First-principles data

Task: estimate the r²SCAN result for TiNbCrMn [F-43m, #216].
Answer: titanium 3d occupation number per atom 2.9, centre of gravity of the occupied Ti 3d states with respect to the Fermi energy -1.73 eV, niobium 4d occupation number per atom 4.4, centre of gravity of the occupied Nb 4d states with respect to the Fermi energy -2.32 eV, chromium 3d occupation number per atom 5.2 and centre of gravity of the occupied Cr 3d states with respect to the Fermi energy -1.79 eV

Q: What does r²SCAN give for SrGa12O19 magnetoplumbite?
A: The elastic stiffness C11 is 348 GPa, the elastic stiffness C12 is 180 GPa, the elastic stiffness C13 is 107 GPa, the elastic stiffness C33 is 306 GPa and the elastic stiffness C44 is 73.4 GPa.

Q: What does r²SCAN give for Mn4Co3Ru [Pmmm, #47]?
A: The C_abs/V of a small sphere in water (400–700 nm) is 9.3 μm²/μm³ and the C_abs/V of a small sphere in water (700–1350 nm) is 6.4 μm²/μm³.

Q: What does r2SCAN+rVV10 give for amorphous Si63La37 oxynitride with 60% N (remark: a learned potential made the glass; this method failed its lab check; its conductivities tend to be low)?
A: The thermal conductivity at 300 K from Allen-Feldman theory is 0.731 W/m-K and the thermal diffusivity coefficient at 300 K is 0.368 mm²/s.

Q: What does r2SCAN+rVV10 give for Ca2PbSnPo3Te(010) surface [Pmmm, #47]?
A: The surface energy is 0.37 J/m^2.

Task: estimate the r2SCAN with HSE06 band edges result for H_i in MgTiIrAl [F-43m, #216].
Answer: number of unpaired electrons in the +1 charge state 0.00 and number of unpaired electrons in the 0 charge state 1

Task: estimate the r²SCAN result for YMoN3 [Pmc2_1, #26].
Answer: E_f -1.08 eV/atom

Task: estimate the r²SCAN result for RbAuF2 [P6_3/mmc, #194].
Answer: energy above the convex hull 105 meV/atom, E_coh 3.31 eV/atom, calculated density 5.15 g/cc and SOC-corrected formation energy -1.817 eV/atom

Q: What does r²SCAN give for Sc3P2S [P-3m1, #164]?
A: The ρ × λ (worst axis) is 31.6 ×10⁻¹⁶ Ω m².

Task: estimate the HSE result for TlPuBr4 [C2/m, #12].
Answer: calculated Eg 2.91 eV

Q: What does r²SCAN give for Sc5ZrN6 [C2/m, #12]?
A: The ωp is 4.21 eV, the rms electron group velocity at EF is 7.79 ×10⁵ m/s, the resistivity–mean free path product (ρλ) is 21.9 ×10⁻¹⁶ Ω m², the minimum plasma energy ħω_p is 4.12 eV, the maximum Drude plasma frequency is 4.37 eV and the resistivity × MFP along the best axis is 20.3 ×10⁻¹⁶ Ω m².

Q: What does r²SCAN give for CuNiPtS4 [Imma, #74]?
A: The ωp is 1.80 eV, the rms electron group velocity at EF is 2.92 ×10⁵ m/s, the resistivity–mean free path product (ρλ) is 47.2 ×10⁻¹⁶ Ω m², the minimum plasma energy ħω_p is 1.55 eV, the maximum Drude plasma frequency is 2.04 eV and the resistivity × MFP along the best axis is 37.9 ×10⁻¹⁶ Ω m².

Task: estimate the r²SCAN result for Ca3ScAlSb4 [Pnma, #62].
Answer: magnetic moment per atom 0.00 Bohr magnetons per atom

Q: What does MACE-MPA-0 (machine-learned potential) give for Ba6ScPbO2 [Fm-3m]?
A: The vt (polycrystal) is 1.647 km/s and the Debye temperature (elastic) is 166.8 K.

Q: What does r²SCAN give for Cr3AlC2(10-10) surface [P6_3/mmc, #194]?
A: The workfunction is 4.42 eV.

Q: What does r²SCAN give for Y2WRu5B2 [P4/mbm, #127]?
A: The interband imaginary permittivity ε″ at 3 eV is 24 and the interband imaginary permittivity ε″ at 5 eV is 12.

Q: What does r2SCAN + spin-orbit coupling give for AuAsO3 [C2/m, #12] (remark: The undoped crystal's own electrons and holes change the coefficient by 10 μV/K or more up to 10²⁰ per cm³ at 300 K, up to 10²⁰ at 600 K and up to 10²¹ at 900 K, and the second set's often at heavier doping and lower temperature too. Those values, of which some even have their sign reversed, hang on the overlap, and on giving electrons and holes the same relaxation time. r2SCAN can close a real gap. HSE06 gives these bands a gap of 0.30 eV)?
A: The electrical conductivity per relaxation time σ/τ of the undoped material in its most conductive direction at 300 K is 8.3 ×10¹⁸ per Ω m s, the electrical conductivity per relaxation time σ/τ of the undoped material in its most conductive direction at 600 K is 15 ×10¹⁸ per Ω m s, the electrical conductivity per relaxation time σ/τ of the undoped material in its most conductive direction at 900 K is 21 ×10¹⁸ per Ω m s, the undoped conductivity-to-relaxation-time ratio in the second most conductive principal direction at 300 K is 4.4 ×10¹⁸ per Ω m s, the undoped conductivity-to-relaxation-time ratio in the second most conductive principal direction at 600 K is 8.0 ×10¹⁸ per Ω m s and the undoped conductivity-to-relaxation-time ratio in the second most conductive principal direction at 900 K is 11 ×10¹⁸ per Ω m s.

Task: estimate the r²SCAN result for Sc2CuAl9 [P4/mmm].
Answer: Re εr at 633 nm wavelength -13 and dielectric loss factor ε″ at 633 nm wavelength 38

Q: What does r²SCAN give for Sr2Pt3O9 [I23, #197] (at T = 300 K) (remark: metallic, and in good metals electrons carry most of the heat; the lattice part leaves out scattering by electrons, so may be too high)?
A: The lattice thermal conductivity is 5.2 W/m-K, the isotopically pure lattice thermal conductivity is 5.2 W/m-K, the κL at 100 nm grain size is 3.2 W/m-K, the phononic thermal diffusivity is 2.4 mm²/s, the isochoric heat capacity Cv is 2.21 MJ/(m³ K) and the anharmonic linewidth/frequency (heat-capacity-weighted, %) is 1.1.

Task: estimate the r²SCAN result for Hf6PtAl2 [P-62m].
Answer: Re εr at 633 nm wavelength 6.2 and dielectric loss factor ε″ at 633 nm wavelength 20

Q: What does GGA-PBEsol give for Ge2Sn [I4_1/amd, #141]?
A: The volume is 26.6 Å³/atom.

Task: estimate the r2SCAN+rVV10 with HSE06 band edges result for Ag_In in Ag2InAlSe4 [I-4, #82] (remark: further charges may be stable).
Answer: number of unpaired electrons in the 0 charge state 2, number of unpaired electrons in the -1 charge state 1 and number of unpaired electrons in the -2 charge state 0.00

Q: What does r2SCAN+rVV10 give for SbSBr [C2/m, #12] (under 4 GPa)?
A: The calculated direct band gap is 1.716 eV.
When SbSBr (Pnma) at ambient pressure is measured, the band gap is 2.22 eV.

Task: estimate the r²SCAN result for BaSr3In3 [R-3m].
Answer: elastic shear modulus 14.7 GPa, Young's modulus E 36.7 GPa, Poisson's coefficient ν 0.25, calculated density 4.49 g/cc, K 24.5 GPa and elastic anisotropy index Aᵁ 0.43